DFT results

According to r²SCAN+D4, hexagonal Ge2Sb2Te5 (P-3m1) has a volume of 30.7 Å³ per atom.
According to r²SCAN+rVV10, Zn(NH₃)CN₂ (#33) has a net magnetic moment of 0.00 μB per atom.
At the DFT-PBEsol level, HfMoVC2 (R3m) shows an elastic constant C33 of 454.2 GPa, an elastic constant C44 of 118.9 GPa, a Drude plasma energy (mean over directions) of 3.854 eV, a Drude plasma energy (in the basal plane) of 3.922 eV, a Drude plasma energy (along c) of 3.713 eV and a resistivity times mean free path, ρλ (mean over directions) of 16.86 10⁻¹⁶ Ω m².
At the DFT-r2SCAN level, HfVNiB6 (Pmma) shows a net magnetic moment of 0.00 μB per atom.
According to DFT-PBE, TiN (titanium mononitride) has a density of states within about 0.2 eV of the Fermi level of 0.425 states/eV per atom and a mean Fermi velocity of 7.029 10⁵ m/s.
At the DFT-r2SCAN level, K₂BaBr₆ (#123) shows a density of 3.72 g/cm³, an energy above competing phases of 93 meV/atom and a cohesive energy of 2.96 eV/atom.
At the DFT-r2SCAN level, LaRhBi (#62) shows a density of 10.09 g/cm³, a cohesive energy of 4.75 eV/atom and a states at Fermi level of 0.88 per eV per atom.
At the HSE06@PBE level, Ba₂Cd₂BiAsF₂ (#99) shows a calculated smallest direct gap of 1.053 eV.
At the DFT-PBEsol level, YPd2In (Fm-3m) shows a bulk modulus of 119 GPa.
According to r²SCAN+U, MnCrCl6 (C2) has a volume of 24.2 Å³ per atom.
At the DFT-PBE level, Ti₂InN MAX phase shows a formation energy of -1.07 eV per atom.
At the DFT-PBEsol level, Ti3CdC (Pm-3m) shows a density of states within about 0.2 eV of the Fermi level of 0.714 states/eV per atom, a shear modulus (Hill average) of 108.5 GPa, a Young's modulus (Hill average) of 264.8 GPa, an elastic constant C11 of 336.2 GPa, an elastic constant C12 of 68.26 GPa and an elastic constant C44 of 94.27 GPa.
According to DFT-PBEsol, TaTi₂C₂N (#164) has a resistivity at 300 K of 15.3 μΩ cm.
At the r²SCAN, quasi-harmonic to first order level, Cu₆P₂S (#139) shows a mean linear thermal expansion at 300 K by r2SCAN of 21.2 10⁻⁶/K, a mean Grüneisen parameter at 300 K by r2SCAN of 2.55 and a thermal pressure coefficient at 300 K by r2SCAN of 7.21 MPa/K.
At the DFT-PBEsol level, arsenopyrite iron sulfarsenide (010) (5.6 Å slab) (remark: doubtful) shows a surface energy of 1.44 J/m².
At the DFT-r2SCAN level, KLiF2 (Pna21) shows a volume of 14.0 Å³ per atom.
According to DFT-PBEsol, RaGaAl (#187) has a density of 5.88 g/cm³ and a states at Fermi level of 0.68 per eV per atom.
At the DFT-r2SCAN level, inverse perovskite lithium barium hydride shows a Fröhlich coupling α of the electrons of 1.07, a binding of the electrons' large polaron of 126.7 meV, a Fröhlich coupling α of the holes of 1.07, a binding of the holes' large polaron of 127.3 meV, an electronic permittivity behind the polarons of 4.49 and a static permittivity behind the polarons of 13.8.
At the DFT-HSE06 level, LiSbS2 (I41/amd) shows a volume of 20.0 Å³ per atom.
According to r²SCAN+rVV10, from the elastic constants, La₃Te₄ (#220) has a longitudinal sound speed of a polycrystal of 3.64 km/s, a shear sound speed of a polycrystal of 1.92 km/s and a Debye temperature from the elastic constants of 200 K. Experiment gives it a Debye temperature of 205 K (calorimetric, low-temperature heat capacity).
According to DFT-HSE06, Li₅SCl₃ (#156) has a calculated least direct gap of 5.00 eV.
According to DFT-PBE, Te substituting for Br in CsK3Br4 (Im-3m) (1 in 16) has a substitution energy of 3.00 eV.
At the the Bethe-Salpeter equation (on r²SCAN's bands, from G0W0's gap) level, alpha-cesium chloride (gap: G0W0) shows a calculated photon energy of the first bright exciton (counted from G0W0's gap) of 7.58 eV.
At the PET-OMat-S (machine-learned potential) level, cubic lithium bismuthide (-0.75% uniaxial strain parallel to [111]) shows a lowest optical phonon at the zone centre (negative if imaginary) of 150.5 cm⁻¹.